compound & space group & case & theory & remark & result & observed \\
\hline
As2 O8 Sr1 Ti1 & C2/m, #12 & p-type conduction & HSE06 + spin-orbit coupling & - & thermopower at 900 K for a doping level of 1e+18 cm⁻³ 810 μV/K; thermopower at 900 K for a doping level of 1e+19 cm⁻³ 612 μV/K; thermopower at 900 K for a doping level of 1e+20 cm⁻³ 413 μV/K; thermopower at 900 K for a doping level of 1e+21 cm⁻³ 217 μV/K & - \\
Ca1 Cs1 Sb1 & P4/nmm, #129 & - & r2SCAN+rVV10 & - & 11 component of the elastic stiffness tensor in Voigt notation 39.7 GPa; 12 component of the elastic stiffness tensor in Voigt notation 6.8 GPa; 13 component of the elastic stiffness tensor in Voigt notation 13.6 GPa; 33 component of the elastic stiffness tensor in Voigt notation 30.9 GPa; 44 component of the elastic stiffness tensor in Voigt notation 4.8 GPa; 66 component of the elastic stiffness tensor in Voigt notation 17.2 GPa & - \\
ordered In₀.₅Al₀.₅MoO₄ & P3̄m1, #164 & -0.5% biaxial strain in the (0001) plane & DD-r2SCANH & - & theoretical VBM–CBM gap 5.19 eV & - \\
Rh1 Ru1 S4 & P2₁/c, #14 & - & r²SCAN & - & V/N 15.2 A^3/atom & - \\
Au & - & substitutional W (WAu), 1 in 27 & PET-OMat-S (machine-learned potential) & - & substitution energy E_sub 2.14 eV & - \\
NbMoSe4 & P-6m2 & gap: HSE06, wavelength: 450, period: 100, width: 30, height: 150 & r2SCAN, with independent particles & - & film refractive index at 450 nm 3.76; extinction coefficient k of the film at 450 nm 1.80 & - \\
N1 Re3 & P6̄m2, #187 & - & r²SCAN & - & electric field gradient (EFG) V_zz at nitrogen nuclei 1.32 ×10²¹ V/m²; η_Q(N) 0.00; modulus of the nitrogen nuclear quadrupole coupling e²Qq/h 0.652 MHz; N NQR frequency ν_NQR (highest line) 0.489 MHz & - \\
Co6 Zn1 Zr5 & Immm, #71 & - & r²SCAN & - & V/N 15.7 A^3/atom & - \\
Y₂SiO₅(001) (X2 oxyorthosilicate structure)–Re(0001) interface & - & - & r2SCAN+rVV10 with HSE06 band edges & - & electron injection barrier 2.80 eV & - \\
τ-Ti₃Co₂₀B₆ & - & - & r²SCAN & - & volumetric mass density 8.05 g/cm^3; cohesive energy E_c 5.29 eV per atom; electronic DOS g(E_F) 0.58 per eV per atom & - \\
amorphous Ge31Sb14Se55 & - & - & r2SCAN+rVV10 & a learned potential made the glass & mean Born effective charge of germanium 2.26 e; mean Born effective charge of antimony 2.58 e; mean Born effective charge of selenium -1.96 e & - \\
Cl2 Cu3 H6 O6 Zn1 & P3̄m1, #164 & - & r2SCAN+rVV10 & - & hole effective mass m_h* in the (001) plane 1.7 m_e & - \\
Ta2 Te4 V1 & C2/m, #12 & - & r²SCAN & - & N(E_F) including spin-orbit coupling 0.49 per eV per atom & - \\
Ba1 O8 P2 Sn1 & C2/m, #12 & Sb-on-Sn substitution (SbSn) & DD-RSH-CAM & - & ε(+/-) − E_v 5.88 eV; E_c − ε(+/-) 2.63 eV & - \\
CePt2Zn & P63/mmc & - & r²SCAN & - & N(E_F) including spin-orbit coupling 1.22 per eV per atom & - \\
Mg3PdAg2 & P4/mmm & - & r²SCAN & - & average volume of magnesium atoms by Bader partitioning 6.0 Å³; average volume of palladium atoms by Bader partitioning 28.0 Å³; average volume of silver atoms by Bader partitioning 28.8 Å³ & - \\
ordered Ge₀.₇₅Si₀.₂₅ & P4̄m2, #115 & Mg in an interstitial position (Mgᵢ) & the study of a defect (r2SCAN, against HSE06's band edges) & - & defect formation energy E_f (E_F at midgap, most favorable chemical potentials) 2.55 eV; midgap interstitial formation energy E_form relative to the elemental phase 2.03 eV & - \\
Ge1 In2 La1 & P4mm, #99 & - & r²SCAN & metallic, and in good metals electrons carry most of the heat & carrier thermal conductivity at room temperature according to the Wiedemann–Franz law 25 W/mK; K/μ 1.63; longitudinal elastic wave velocity (v_l) 3.85 km/s; sound velocity v_T (shear mode) 2.24 km/s; average sound velocity 2.48 km/s; Debye temperature (Θ_D) 249 K; amorphous limit of the lattice thermal conductivity 0.52 W/mK & - \\
Be1 Mg3 Se2 Te2 & R3m, #160 & - & HSE06 & without LO-TO splitting & highest-frequency Γ mode without LO–TO splitting 472 1/cm & - \\
ordered Zr₀.₅Ti₁.₅VSi₃ & Pm, #6 & neutral antisite Zr on the Ti sublattice (Zr_Ti) (next to 8 Si, 2 Ti and 2 Zr), 24-atom cell & HSE06 & - & density of electronic states g(E) within roughly 0.4 eV on either side of the Fermi level 0.462 states/eV per atom & - \\
Cu1 Pd3 Ti1 & Cmcm, #63 & - & r²SCAN & - & 44 component of the elastic stiffness tensor in Voigt notation 89.7 GPa; 55 component of the elastic stiffness tensor in Voigt notation 110 GPa; 66 component of the elastic stiffness tensor in Voigt notation 84.2 GPa & - \\
zabuyelite (Li₂CO₃) & - & - & MS2 & - & V/N 9.6 A^3/atom & volume = 9.88 Å³/atom (diffraction) \\
ordered LaSe₀.₅S₀.₅ & Pmmn, #59 & - & r2SCAN+rVV10 & - & ratio of absorption cross-section to particle volume for a small sphere suspended in water at wavelengths of 400 to 700 nm 41 μm²/μm³; ratio of absorption cross-section to particle volume for a small sphere suspended in water at wavelengths of 700 to 1350 nm 14 μm²/μm³ & - \\
Cs3Y(PO4)2 & P21 & N on O's site, site 2a at 0.48 0.8 0.21, in the growth that favours it most & r2SCAN with HSE06 band edges & - & charge-state 0 formation energy (E_F at the VB maximum) 2.00 eV; charge-state -1 formation energy (E_F at the VB maximum) 4.91 eV & - \\
O7 Rh1 Sb1 Y2 & Imma, #74 & at 300 K & r²SCAN & - & lattice heat conductivity 8.1 W/mK; isotope-pure lattice thermal conductivity (LTC) 8.1 W/mK; lattice thermal conductivity at a grain size of 100 nm 4.3 W/mK; lattice thermal diffusivity (D_lat) 3.2 mm²/s; heat capacity at constant volume (C_v) 2.57 MJ/(m³ K); heat-capacity-weighted relative anharmonic linewidth (% of phonon frequency) 2.3 & - \\
SrAu2Si2 & I4/mmm & - & PBEsol + spin-orbit coupling & - & resistivity temperature coefficient α at room temperature 0.36 % per K; electrical resistivity at 77 K 3.2 μΩ-cm; 8 nm wire resistivity at room temperature along the best of three axes 29 μΩ-cm; current-weighted MFP at room temperature 8.8 nm; τ_Drude (300 K) 9.5 fs; carrier thermal conductivity at room temperature according to the Wiedemann–Franz law 42 W/mK & - \\
tetragonal CuInS₂(110) deposited on cubic AlAs(110) & - & - & r2SCAN+rVV10 & - & ΔE_v (CuInS₂ relative to AlAs) 0.29 eV & - \\
As4 Fe1 Mn3 & P2/m, #10 & - & r²SCAN & - & net magnetic moment μ 1.65 μ_B/atom & - \\
Bi3 Se4 & R3̄m, #166 & two-dimensional crystal, 2 layers & r2SCAN+D3(BJ) & - & cleavage energy E_cl 0.30 J/m2 & - \\
Al1 Cu4 Pd5 & P4/mmm, #123 & - & r²SCAN & - & average volume of palladium atoms by Bader partitioning 16.8 Å³; average volume of copper atoms by Bader partitioning 11.0 Å³; average volume of aluminum atoms by Bader partitioning 5.7 Å³ & - \\
hexagonal La₂O₃ & P3̄m1, #164 & Ge–N defect pair (GeLa–NO) & HSE06 & the host may rearrange around Ge_La–N_O(-2) & association energy for Ge_La⁻ + N_O⁻ -> (Ge_La–N_O)²⁻ (positive = bound) 0.52 eV & - \\
Cs3 H3 Mo1 O3 & R3, #146 & +2% uniaxial strain along [1-100] & PBEsol & - & V/N 19.9 A^3/atom & - \\